[r²SCAN] LaMoON2 (space group P21/c): elastic modulus c44 = 115 GPa, elastic modulus c55 = 86.9 GPa, elastic modulus c66 = 112 GPa, elastic modulus c15 = -5.1 GPa, elastic modulus c25 = -4.2 GPa, elastic modulus c35 = -7.5 GPa
[vdW-DF-cx] NbRh (space group P4/mmm), +3.6% shear strain between [100] and [001] (remark: without LO-TO splitting): highest optical phonon frequency at Γ = 224 cm-1
[mBEEF] Dy2AsO2 (space group I4/mmm), on the lattice of Sc2AsO2: DOS within ~0.2 eV of E_F = 0.454 states/eV per atom, spin polarization near the Fermi level = -68.62 %, largest on-site spin moment = 4.666 Bohr magnetons
[r²SCAN shifted to the HSE06 gap] BaCe2CoS5 (space group I4/mcm): calculated blueshift of the absorption onset from the bandgap = 0.02 eV, absorption threshold for vertical transitions at α = 10 μm⁻¹ = 2.36 eV, 589 nm absorption coefficient due to k-conserving transitions = 0.00 per μm, η_max of an ideal 0.5 μm thick solar cell (direct transitions only) = 15.8 %
[r²SCAN+rVV10] Ba6AuAs2N (space group P21/c): N quadrupolar coupling constant C_Q (absolute value) = 0.586 MHz, highest-frequency N NQR line = 0.541 MHz
[B3LYP] MgGa2S4 (space group C2/c): mean atomic volume = 22.2 Å3/atom [observed: volume 20.81 Å³/atom (diffraction)]
[r²SCAN] Mg14ZnSb (space group P-6m2): unscreened Drude plasma energy = 4.63 eV, lowest principal unscreened plasma frequency = 4.28 eV, lowest plasmon energy = 11.52 eV, −Re(ε)/Im(ε) at a wavelength of 633 nm = 1.7, solar absorptance of an opaque sample = 16 %, luminous transmittance of a 10 nm thick film = 18 %
[r²SCAN] WPtNi (space group I4mm): DOS within ~0.2 eV of E_F = 0.853 states/eV per atom, average Fermi velocity = 3.819 10⁵ m/s, intraband plasma frequency ω_p (isotropic average) = 5.782 eV, Drude plasma frequency for light polarized in the basal plane = 6.297 eV, c-axis Drude plasma frequency = 4.582 eV, direction-averaged ρλ = 7.286 10⁻¹⁶ Ω m²
[PET-OMat-S (machine-learned potential)] Ni2Ge (space group P63/mmc), -1% biaxial strain in the (11-20) plane: strain energy per atom = 1.626 meV atom⁻¹, mean in-plane stress (negative in compression) = -2.279 GPa
[DD-RSH-CAM] Mg3HgTe4 (space group P-43m), +3% uniaxial strain along [001], other dimensions held: calculated E_g^dir = 2.197 eV
[HSE] Sc3TiRh4SbTe3 (space group P-43m): calculated smallest valence-to-conduction band separation at the same k-point = 1.49 eV, calculated energy gap including spin-orbit interaction = 1.16 eV
[r²SCAN] Ni2C (space group Pbcn): density = 7.75 g/cm^3, formation energy ΔE_cp relative to the most competing phases = 170 meV atom⁻¹, cohesive energy of the solid = 5.47 eV/atom, electronic DOS g(E_F) = 0.17 per eV per atom
[r²SCAN] Ba2AuSn3 (space group Fmmm): mean atomic volume = 33.8 Å3/atom
[r²SCAN] La6Mg23Ru (space group Fm-3m): mean La Bader volume = 29.0 Å³, mean Mg Bader volume = 24.7 Å³, mean Ru Bader volume = 31.3 Å³
[r²SCAN+D3(BJ)] TaF5 (space group P4/n), on the lattice of VF5 (remark: doubtful): harmonic mean of the directional hole effective masses = 6.734 m0
[r²SCAN+U] SrV2O(PO4)2 (space group Pnma): calculated smallest valence-to-conduction band separation at the same k-point = 0.92 eV, calculated energy gap including spin-orbit interaction = 0.92 eV
[LDA] Mo3GaC2 (space group P63/mmc) (remark: doubtful: it includes the strain energy of another functional's geometry): formation energy from the elements = -0.10 eV/atom
[r²SCAN] La2Pd6Sn (space group P-3m1), 119Sn Mössbauer spectrum: isomer shift at Sn nuclei (CaSnO3 or SnO2 standard) = 1.69 mm/s, Sn quadrupole splitting = 0.83 mm/s, tin electric field gradient (V_zz) = -10.0 ×10²¹ V/m², η_Q(Sn) = 0.00
[AK13] YSbS3 (space group P21/m): ε_∞ (isotropic average) = 7.849, direction-averaged n(0) = 2.802
[HSE] Sc6SbAs2P3 (space group C2/m): calculated energy band gap = 0.00 eV
[r²SCAN] Sc3MnB7 (space group Cmcm): density of electronic states at ε_F = 0.30 per eV per atom
[r²SCAN+U and HSE06] MnTa2O6 (space group P42/mnm): frequency of the strongest IR mode = 206 cm-1, integrated IR intensity (strongest peak) = 3906 km/mol, total infrared intensity = 14115 km/mol, highest polar longitudinal optical phonon frequency = 876 cm-1
[G0W0@r²SCAN (with r²SCAN's spin-orbit coupling added)] ZnBe3Te4 (space group I-42m): calculated spin-orbit-corrected G0W0 minimum direct gap = 2.91 eV, calculated difference between the direct and fundamental band gaps (G0W0+SOC) = 0.00 eV
[r²SCAN+rVV10] C12H38B4N2O6 (space group P-1): elastic modulus c24 = -1.7 GPa, elastic modulus c25 = 0.1 GPa, elastic modulus c26 = -2.0 GPa, elastic modulus c34 = -1.0 GPa, elastic modulus c35 = 0.2 GPa, elastic modulus c36 = 0.7 GPa
[r²SCAN+rVV10] 1L-ZrNCl/1L-HfSeS: interlayer adhesion energy = 12.83 meV/Å², d_interlayer = 3.347 Å, interface dipole = -0.06 eV
[r²SCAN+rVV10 shifted to the HSE06 gap] SnCl4·5H2O (space group C2/c): absorption threshold for vertical transitions at α = 1 μm⁻¹ = 5.01 eV, calculated blueshift of the absorption onset from the bandgap = 0.10 eV, absorption threshold for vertical transitions at α = 10 μm⁻¹ = 5.58 eV, 589 nm absorption coefficient due to k-conserving transitions = 0.00 per μm, η_max of an ideal 0.5 μm thick solar cell (direct transitions only) = 0.0 %
[r²SCAN] PbCuAsO4 (space group P-1), at 300 K: κ_L along a = 2.0 W/(m·K), b-axis lattice thermal conductivity = 1.5 W/(m·K), κ_L,c = 1.8 W/(m·K)
[r²SCAN] HoPtSn (space group P-62m): 5p orbital population per Sn atom (occupied states) = 2.9, barycentre of the filled part of the Sn 5p band referenced to the Fermi energy = -3.34 eV
[HSE] BaCa5Te6 (space group C2/m), I substitutional on Te (I_Te), site 8j at 0.24 0.33 0.74 (remark: further charges may be stable): transition level ε(+1/0) measured from the VBM = 2.22 eV, donor ionization energy (+1/0) = 0.04 eV
[r²SCAN] HfNi4Rh (space group F-43m): magnetisation μ_0M = 0.29 T, spin polarization P at the Fermi energy = -51 %
[r²SCAN + spin-orbit coupling] Ni2RhPt3 (space group Cmmm): magnetocrystalline anisotropy K = 4.66 MJ/m³, magnetic anisotropy energy (MAE) = 0.80 meV per magnetic atom, magnetic hardness parameter √(K/(μ₀M_s²)) = 4.15, theoretical maximum energy product = 68 kJ/m³, spin-only magnetisation = 0.58 T
[r²SCAN] Bi2SiO5 (space group C2/c): average QTAIM charge of Bi = 2.03 e, average QTAIM charge of Si = 3.30 e, average QTAIM charge of O = -1.47 e